1. monoclinic Mo2SSe3 (space group P2/m), free-standing 2D crystal, 1-layer-thick film: r²SCAN+D3(BJ) cleavage energy 0.44 J/m^2
2. cubic W3Nb (space group Pm-3m): DFT (r2SCAN) atomic volume 16.8 Å³/atom
3. nickeline (NiAs) (space group P6_3/mmc): DFT (PBEsol) K0 155 GPa
4. orthorhombic ThPo2O6 (space group Immm): hybrid DFT (HSE06) calculated band gap 3.49 eV
5. orthorhombic Al4O2(BO4)(BO3) (space group Cmc2_1), temperature: 300, bands: hse06, carriers: holes, doping: 19: AMSET (r²SCAN's bands fitted to HSE06's, with spin-orbit coupling) μh (AMSET, 300 K) 7 cm² V⁻¹ s⁻¹, AMSET hole mobility along the second-best axis at 300 K 6 cm² V⁻¹ s⁻¹, Fröhlich scattering fraction for holes in the impurity-free crystal at 300 K 82 %, polar optical phonon scattering rate of holes in the pure crystal at 300 K 49.2 per ps, AMSET carrier mobility at a p-type doping level of 10¹⁹ cm⁻³ and T = 300 K 4 cm² V⁻¹ s⁻¹, AMSET electrical conductivity at 300 K for a hole concentration of 10¹⁹ cm⁻³ 6 S/cm
6. orthorhombic Ni2OF3 (space group Amm2): hybrid DFT (HSE06) calculated minimum direct energy gap 2.56 eV, density 4.76 g/cm³
7. monoclinic Bi2Sb2Br3Cl (space group Pm): r²SCAN+D4 density 5.73 g/cm³, E_compound − E_competing phases 33 meV/atom
8. Ti2N2O (space group Cc): DFT (PBEsol) lowest ω_opt(Γ) (< 0 if imaginary) 180.6 cm-1, mean high-frequency relative permittivity 12.12, directionally averaged long-wavelength refractive index 3.482
9. rhombohedral ZnGeN2 (space group R-3m), under biaxial strain of -2.4% in the (0001) plane: DFT (PBE) elastic strain energy 17.82 meV/atom, average in-plane stress (σxx + σyy)/2 (tensile > 0) -12.46 GPa
10. orthorhombic Cs2Pd3S4 (space group Fmmm): hybrid DFT (HSE06) calculated minimum direct energy gap 2.53 eV
11. tetragonal NbRuAgAl (space group I-4m2): DFT (PBEsol) lowest ω_opt(Γ) (< 0 if imaginary) 112.2 cm-1
12. trigonal ZrTi2C3 (space group P-3m1): DFT (PBE) density of states N(E) averaged over approximately EF ± 0.2 eV 0.149 states/eV per atom
13. CsTh3As4 (space group R-3m), (0001) surface: DFT (PBE) vacuum work function 1.09 eV
14. rhombohedral LaAlO3 (space group R-3c), P = 8 GPa: DFT (PBEsol) lattice constant a 5.291 Å, lattice constant c 12.91 Å, density 6.811 g/cm³, avg. NN distance rNN 1.997 Å, shortest Al–X distance (X in the first shell) 1.875 Å, longest Al bond length in the first coordination shell 1.875 Å; vs measured: LaAlO3 (R-3c) at ambient pressure: a = 5.386, c = 13.191 Å (diffraction); LaAlO3 (perovskite, R-3c) at ambient pressure: density 6.532 g/cm³ (from unit-cell volume)
15. monoclinic LiFeP2O7 (space group C2): PBE+U atomic volume 10.9 Å³/atom; vs measured: LiFeP2O7 (P21): volume 11.51 Å³/atom (diffraction)
16. trigonal IrCuAl (space group P3m1): SevenNet-0 (machine-learned potential) lowest ω_opt(Γ) (< 0 if imaginary) 73.78 cm-1
17. rhombohedral LiMnCr2O6 (space group R3): DFT (r2SCAN) calculated minimum direct energy gap 0.50 eV
18. K2Ta2WO9 (space group Cm): hybrid DFT (HSE06) calculated minimum direct energy gap 3.50 eV, calculated fundamental gap including spin–orbit effects 3.16 eV
19. rock-salt ZrC (space group Fm-3m), P = 6 GPa: DFT (PBEsol) density of states N(E) averaged over approximately EF ± 0.2 eV 0.151 states/eV per atom, average vF 5.655 10⁵ m/s, isotropic shear modulus μ (Hill approximation) 180.9 GPa, E_Hill 440.7 GPa, elastic constant C11 551.6 GPa, elastic constant C12 114.8 GPa; vs measured: ZrC (B1, Fm-3m) at ambient pressure: shear modulus 178 GPa (300 K), Young's modulus 400 GPa; ZrC (Fm-3m) at ambient pressure: C12 98.7 GPa (single crystal, 298 K, carbon-deficient, ZrC0.89 to ZrC0.94); ZrC (cubic, Fm-3m) at ambient pressure: C11 472 GPa (single crystal, 298 K)
20. rhombohedral TlPrHgTe3 (space group R3m): r²SCAN+rVV10 K0 36 GPa
21. monoclinic ZnPS3 (space group C2/m), free-standing 2D crystal, 2-layer: PBE+D3(BJ) cleavage energy 0.33 J/m^2
22. trigonal NaNi2S3 (space group P-3m1): r²SCAN, of the electrons alone, at long wavelengths refractive index anisotropy (Δn) 1.961
23. KBi2O2F3 (space group I4/mmm): DFT (r2SCAN) atomic volume 16.0 Å³/atom
24. tetragonal NaCuAl2Te4 (space group I-42m): HSEsol atomic volume 29.7 Å³/atom
25. LiOH·H2O (space group Pmn21): optB86b-vdW calculated offset of the lowest direct gap above the band gap Eg in a free-standing single layer 0.00 eV, isolated-layer ionization energy IE (work function if metallic) 7.47 eV, vacuum level offset ΔE_vac between the two sides of an isolated layer 0.00 eV, calculated bandgap difference ΔEg (isolated layer minus bulk crystal) -0.09 eV, net sheet magnetisation of a free-standing layer 0 μB per nm²
26. V4NF5 (space group I41/amd): r²SCAN+U density 4.31 g/cm³, E_compound − E_competing phases 192 meV/atom
27. tetragonal SnZn2O3 (space group I4/mmm): SevenNet-l3i5 (machine-learned potential) heat of formation -1.00 eV per atom
28. hexagonal LuBiCl6 (space group P-6): r²SCAN+rVV10 calculated band gap 3.74 eV
29. Al (space group Im-3m): DFT (r2SCAN) magnetic moment per atom 0.00 μB per atom
30. orthorhombic Fe2Se3 (space group Pmmn): DFT (PBE) heat of formation -0.22 eV per atom
31. γ-MoC (space group P-6m2): revPBE (ρλ)_ab 15.71 10⁻¹⁶ Ω m², (ρλ)_c 19.10 10⁻¹⁶ Ω m²
32. orthorhombic GdBiHfO2 (space group Cmcm): DFT (r2SCAN) heat of formation -2.60 eV per atom